Calculated properties

PET-OMAD-S (machine-learned potential) predicts that alpha-CsCl [No. 221] has a mean linear expansion coefficient α at room temperature of 51.70 ppm/°C, a thermodynamic Grüneisen parameter γ$_{th}$ at room temperature of 2.299, a Cp (300 K) of 54.46 J/(mol K) and a standard entropy at 298.15 K of 102.76 J/(mol K). Measurements on it find a linear thermal expansion coefficient of 53 10⁻⁶/K, a Grüneisen parameter of 1.97 (expansion), a heat capacity of 52.46 J/(mol K) (CsCl structure, 299 K) and a standard entropy of 101 J/(mol K) (298.15 K, evaluated compilation).
PBEsol gives ZrScN2 [P4/mmm] a mean linear expansion coefficient α at room temperature of 6.320 ppm/°C, a thermodynamic Grüneisen parameter γ$_{th}$ at room temperature of 1.675, a Cp (300 K) of 77.44 J/(mol K) and a standard entropy at 298.15 K of 64.24 J/(mol K).
PET-OMAD-S (machine-learned potential) predicts that CuPt [No. 187] has a frequency of the lowest Γ-point optical mode (negative values denote imaginary frequencies) of 93.67 cm⁻¹, a mean linear expansion coefficient α at room temperature of 12.95 ppm/°C, a linear thermal expansion coefficient perpendicular to the c axis at room temperature of 12.82 ppm/°C, a c-axis coefficient of thermal expansion (CTE) at room temperature of 13.20 ppm/°C, a thermodynamic Grüneisen parameter γ$_{th}$ at room temperature of 2.647 and a Cp (300 K) of 49.38 J/(mol K).
PBEsol gives AgTaO$_3$ [No. 167] a mean linear expansion coefficient α at room temperature of 8.395 ppm/°C, a thermodynamic Grüneisen parameter γ$_{th}$ at room temperature of 1.754, a Cp (300 K) of 104.45 J/(mol K) and a standard entropy at 298.15 K of 137.25 J/(mol K).
PBEsol, harmonic, at constant volume gives Be$_2$As$_2$O$_7$ [No. 6] a vibrational heat capacity at 298 K from PBEsol harmonic phonon calculations of 175 J/(mol K).
r2SCAN, harmonic predicts that LaPdSb [No. 216] (element: Pd) has an upper bound over lower bound of the lowest forbidden phonon frequency range (DFT-r2SCAN, 1 if there is none) of 1, a zero-point vibrational energy (ZPVE) from the r2SCAN meta-GGA of 19.3 meV atom⁻¹, a r²SCAN-calculated S$_{vib}$ at 298 K of 132.0 J/(mol K), a mean vibration frequency of palladium atoms with the r²SCAN meta-GGA of 82 cm⁻¹, a Pd-sublattice mean force constant at the r2SCAN level of 47 N/m and a one-dimensional root-mean-square displacement of palladium at 0 K from r2SCAN of 0.0462 Å.
PBEsol gives hcp Tc a mean linear expansion coefficient α at room temperature of 7.033 ppm/°C, a linear thermal expansion coefficient perpendicular to the c axis at room temperature of 7.402 ppm/°C, a c-axis coefficient of thermal expansion (CTE) at room temperature of 6.295 ppm/°C, a thermodynamic Grüneisen parameter γ$_{th}$ at room temperature of 2.415, a Cp (300 K) of 24.65 J/(mol K) and a standard entropy at 298.15 K of 32.55 J/(mol K). In experiments on it, the linear thermal expansion coefficient is 8.06 10⁻⁶/K (hcp), the linear thermal expansion coefficient is 7.06 10⁻⁶/K (hcp, along c) and the heat capacity is 23.8 J/(mol K) (298 K).
PET-OMAD-S (machine-learned potential) gives half-Heusler LuPtSb [F-43m] a frequency of the lowest Γ-point optical mode (negative values denote imaginary frequencies) of 133.0 cm⁻¹, a mean linear expansion coefficient α at room temperature of 10.69 ppm/°C, a thermodynamic Grüneisen parameter γ$_{th}$ at room temperature of 1.878, a Cp (300 K) of 74.04 J/(mol K) and a standard entropy at 298.15 K of 122.94 J/(mol K).